First-principles data

Q: What does GW (G0W0@r²SCAN) give for WMoSe₄ (Cmm2, orthorhombic)?
A: The theoretical band gap is 1.4 eV.
When Mo0.5W0.5Se2 (monolayer, P63/mmc) is measured, the optical gap is 1.65 eV (monolayer, 12 K, photoluminescence).

Q: What does r²SCAN with HSE06's shift give for amorphous SiZrOxNy (Si:Zr = 91:9, O:N = 38:62) (remark: a learned potential made the glass)?
A: The theoretical Tauc gap is 4.063 eV and the refractive index at 633 nm is 1.919.

Task: estimate the r²SCAN+rVV10 result for KCu₂GeSe₄ (I4̄2m, tetragonal).
Answer: formation energy -0.5 eV/atom

Q: What does r²SCAN with HSE06 band edges give for a Fe substitutional on Ca in Sr₂CaO₃ (P3̄m1, trigonal)?
A: The unpaired electrons (charge +3) is 3, the unpaired electrons (charge +2) is 4, the unpaired electrons (charge +1) is 5, the unpaired electrons (charge 0) is 4 and the unpaired electrons (charge -1) is 3.

Q: What does HSE06 give for Sn₂Bi₂STe₄ (P3̄m1, trigonal)?
A: The theoretical smallest direct gap is 0.667 eV and the hole mass (harmonic mean over directions) is 0.142 m_e.

Q: What does r²SCAN+rVV10 give for Rb2AgAu3I8 (C2/c)?
A: The hole mass (at 17° from [101]) is 0.46 m_e, the hole mass (along b) is 4.2 m_e and the hole mass (at 9° from [10−1]) is 4.6 m_e.

Q: What does DD-RSH-CAM give for Ag vacancy in AgBi2Se3Cl (P21/m)?
A: The transition level above valence band (+1/-1) is 0.20 eV and the transition level below conduction band (+1/-1) is 0.97 eV.

Task: estimate the r2SCAN result for ScNi2Ge (P63/mmc).
Answer: bulk modulus 144 GPa